Values from experiment

CaClF (P4/nmm, 6 atoms per cell, X-ray diffraction) | measured | unit-cell volume 103 Å³, or 17.17 Å³ per atom
In2Pd8Se (P4/mmm, 11 atoms per cell, powder X-ray diffraction) | measured | unit-cell volume 175.7 Å³, or 15.97 Å³ per atom
ScPtSn (Fe2P type, P-62m, 9 atoms per cell) | measured | unit-cell volume 172.1 Å³, or 19.13 Å³ per atom
BaZnFe6O11 (Y-type hexaferrite, R-3m, hexagonal axes, 114 atoms per cell) | measured | unit-cell volume 1302 Å³, or 11.43 Å³ per atom
SrO (NaCl type (B1), Fm-3m, 8 atoms per cell) | measured | unit-cell volume 135 Å³, or 16.88 Å³ per atom
La2Ni7 (P63/mmc, Z = 4, 295 K, powder X-ray diffraction) | measured | unit-cell volume 546.6 Å³, or 15.18 Å³ per atom
SrRuO3 (orthorhombic GdFeO3-type perovskite, Pnma, Z = 4, 300 K, Pbnm setting) | measured | unit-cell volume 241.8 Å³, or 12.09 Å³ per atom
Mn15Si26 (tetragonal, I-42d, Z = 4) | measured | unit-cell volume 1998 Å³, or 12.18 Å³ per atom